According to HSE06 hybrid DFT, AgAlS2 (space group P42/m) has a calculated electronic band gap of 4.11 eV. Experimentally, AgAlS2 (I-42d) has a band gap of 3.13 eV (single crystal, room-temperature gap).
According to HSE06 hybrid DFT, Na2Si3O7 (space group C2/c) has a calculated electronic band gap of 6.82 eV.
At the HSE06 hybrid DFT level, Sn₂Ge₃S₂Te₃ (space group Cm) (uniaxially strained by +1% along [100]) shows a calculated electronic band gap of 0.73 eV.
According to HSE06 hybrid DFT, a disordered solid solution of CaₓSr₁₋ₓO (x = 0.369) (space group Fm3̄m) has a calculated electronic band gap of 4.93 eV.
At the HSE06 hybrid DFT level, CaGa₂Sb₂O₇ (space group R32) shows a calculated electronic band gap of 4.26 eV.
At the DFT (PBEsol) level, Hf₃ZrCN₂ (space group R3m) shows a calculated electronic band gap of 0.00 eV.
At the DD-r²SCANH with spin-orbit coupling level, Sc₂Zr₈Ir₉AuSb₁₀ (space group Cm) shows a calculated electronic band gap of 1.67 eV.
According to HSE06 hybrid DFT, C9H12Cl2CuN4 (space group P-1) has a calculated electronic band gap of 3.17 eV.
At the HSE06 hybrid DFT level, Al₂SiS (space group I4̄2d) shows a calculated electronic band gap of 1.75 eV.
At the HSE06 hybrid DFT level, C₁₈H₄F₄N₄S₄ (space group P1̄) shows a calculated electronic band gap of 1.82 eV.
According to GW (G₀W₀@r²SCAN), HgCd2Te3 (space group Pmn21) (on the lattice of PbCd2Te3) has a calculated electronic band gap of 1.66 eV.
According to HSE06 hybrid DFT, ThPdBeSi₂ (space group I4̄m2) has a calculated electronic band gap of 0.00 eV.